Formula, Space group, System, Theory, Remark, Result, measured
Co5Rh, Cmmm, -, r2SCAN, -, atomic volume 11.5 Å3/atom, -
Cs2Na2TiTe4, C222, -, TM, doubtful, CBM effective mass 4.91 m_e, -
MgCdBe2Te4, I-42m, -, HSE06, -, calculated direct band gap 2.93 eV, -
CaCu2Al, P63/mmc, -, r2SCAN, -, bulk elastic modulus 61 GPa, -
TlMn(CO3)2, P-1, -, r2SCAN+U, -, enthalpy of formation -1.58 eV atom⁻¹, -
Sc4Cu2ZnAl, R-3m, -, LDA, -, calculated bandgap energy 0.00 eV, -
double perovskite Ba2ScTaO6, -, -, PBEsol, -, lattice constant a 8.199 Å; ρ 7.189 g/cc; nearest-neighbor distance averaged over all atoms 2.187 Å, "a = 8.226 Å (powder, synchrotron X-ray diffraction)"
BaNi2Zn9 (112), I41/amd, non-spin-polarized, r2SCAN, -, surface energy per unit area 1.07 J/m2, -
CaMg2Bi2(10-11) (P-3m1) with a BaSiN2(010) (Cmce) overlayer, -, -, r2SCAN+rVV10 with HSE06 band edges, -, valence-band offset (BaSiN2 minus CaMg2Bi2) -1.71 eV; conduction-band offset (BaSiN2 minus CaMg2Bi2) 1.86 eV, -
LuYO2S, P3m1, temperature: 300, "Boltzmann equation in PET-MAD, on a structure that the potential relaxed and DFT didn't", -, "κC/(κP + κC) at 300 K (phonon BTE, ML potential) 0.73 %; fraction of the scattering of heat-carrying phonons arising from four-phonon (4ph) processes at 300 K in a Boltzmann transport calculation with a machine learning interatomic potential (MLIP) 4.2 %; Λ50 at 300 K (phonon BTE, MLIP) 50.2 nm; a-axis lattice thermal conductivity at 300 K (BTE, machine-learned potential) 13.79 W m-1 K-1; lattice contribution to the thermal conductivity along b at 300 K (Boltzmann transport, ML interatomic potential) 13.79 W m-1 K-1; lattice thermal conductivity along the c axis at 300 K (BTE, MLIP) 9.19 W m-1 K-1", -
δ-SrSiO3, -, -, r2SCAN, -, bulk-to-shear modulus ratio 2.04; longitudinal elastic wave velocity (vl) 5.63 km s⁻¹; S-wave velocity VS 3.06 km s⁻¹; average acoustic velocity 3.42 km s⁻¹; ΘD 421 K; minimum phonon thermal conductivity 1.1 W m-1 K-1, -
Ag2CeN2, P-3m1, "(0001) biaxial strain, ε = +2.4%", r2SCAN-L, -, atomic volume 15.5 Å3/atom, -
CoAgAl2, P4/mmm, -, r2SCAN, -, bulk elastic modulus 135 GPa, -
CoGa2F9, C2/m, -, r2SCAN+U, -, bulk-to-shear modulus ratio 2.03; longitudinal elastic wave velocity (vl) 6.97 km s⁻¹; S-wave velocity VS 3.80 km s⁻¹; average acoustic velocity 4.24 km s⁻¹; ΘD 531 K; minimum phonon thermal conductivity 1.4 W m-1 K-1, -
PdCuP, P-62m, -, r2SCAN+rVV10, -, atomic volume 13.4 Å3/atom, -
ZrPd8, I4/mmm, -, r2SCAN, -, 4d-projected local density of states at the Fermi level per eV per zirconium atom 0.26; 4d-projected local density of states at the Fermi level per eV per palladium atom 0.79, -
tetragonal Lu2Ge2O7, -, -, r2SCAN, signs depend on the cell's orientation, piezoelectric charge constant (d14) -2.1 pC/N, -
RbAg2H3, Immm, -, DD-PBE0, -, calculated smallest valence-to-conduction band gap at the same k-point 2.440 eV, -
Ag2TeSeS2, Cc, -, r2SCAN+rVV10, -, "silver 4d occupation number per atom 9.8; silver 4d band centre (filled states only, valence band top at zero) -3.26 eV; tellurium 5s occupation number per atom 1.8; tellurium 5s band centre (filled states only, valence band top at zero) -12.21 eV; tellurium 5p occupation number per atom 3.2; selenium 4p occupation number per atom 4.6", -
NdPS, Pnma, "Br on S's site, site 4c at 0.48 0.25 0.69", DD-RSH-CAM, 4f levels left out, (+/0) CTL above the VBM 0.76 eV; (+/0) CTL below the CBM 0.02 eV, -
double perovskite Cs2NaInF6, -, n-type conduction, r2SCAN with spin–orbit coupling, -, thermopower S with 1e+18 carriers/cm³ at 300 K -421 μV/K; thermopower S with 1e+19 carriers/cm³ at 300 K -229 μV/K; thermopower S with 1e+20 carriers/cm³ at 300 K -78 μV/K, -
orthorhombic GeS2, Fdd2, -, BLYP, it relaxed far from the starting structure, lattice constant a 11.226 Å; unit-cell parameter b 23.677 Å; length of lattice vector c 8.804 Å, "a = 11.66, b = 22.34, c = 6.86 Å (diffraction, on the paper's own axes)"
CeCoGe, P4/nmm, -, PBEsol, -, density of electronic states g(E) within roughly 0.2 eV on either side of the Fermi level 1.668 states/eV per atom; degree of spin polarisation around EF 72.80 %; highest spin moment of any atom 0.619 μB, -
V on α-Ga2O3(0001), -, -, r2SCAN, -, interface energy -3.12 J/m2, -
Sb3AsS6, Pmc21, -, HSE06 with spin–orbit coupling, -, "thermopower S (undoped, T = 900 K) -490 μV/K", -
CuIn2AsTe2, I-4m2, mobile holes (h⁺), r2SCAN with spin–orbit coupling, "The undoped crystal's own electrons and holes change the coefficient by 10 μV/K or more up to 10¹⁹ per cm³ at 300 K, up to 10¹⁹ at 600 K and up to 10²⁰ at 900 K, and the second set's often at heavier doping and lower temperature too. Those values, of which some even have their sign reversed, hang on the gap, and on giving electrons and holes the same relaxation time. r2SCAN usually makes a gap too narrow. HSE06 gives these bands a gap of 0.44 eV", thermopower S with 1e+19 carriers/cm³ at 300 K 212 μV/K; thermopower S with 1e+20 carriers/cm³ at 300 K 99 μV/K; thermopower S with 1e+21 carriers/cm³ at 300 K 37 μV/K, -
Cs2RuCl5F, I4mm, -, r2SCAN+rVV10, -, "cesium 5p occupation number per atom 6.0; cesium 5p band centre (filled states only, valence band top at zero) -6.97 eV; ruthenium 4d occupation number per atom 6.1; ruthenium 4d band centre (filled states only, valence band top at zero) -3.52 eV; chlorine 3p occupation number per atom 5.5; chlorine 3p band centre (filled states only, valence band top at zero) -2.66 eV", -
FePt2Sn4, R-3m, -, r2SCAN, -, absolute local spin moment on Fe including SOC 2.85 μB, -
Nb3AlN, Cmcm, -, r2SCAN, -, Re(ε) at 633 nm 3.0; ε″(633 nm) 25, -
Ba2FeO4 (001), P21/c, Ba termination above O, r2SCAN+U, -, surface energy per unit area 0.60 J/m2, -
FeZrSbO6, P312, -, r2SCAN+U, -, largest spin magnetic moment in an atom-centered sphere 4.02 μB, -
CaMg2Pt2, P4/mbm, -, r2SCAN, -, unsigned quadrupole coupling constant (QCC) of Mg 3.46 MHz; frequency of the uppermost Mg NQR line 0.925 MHz, -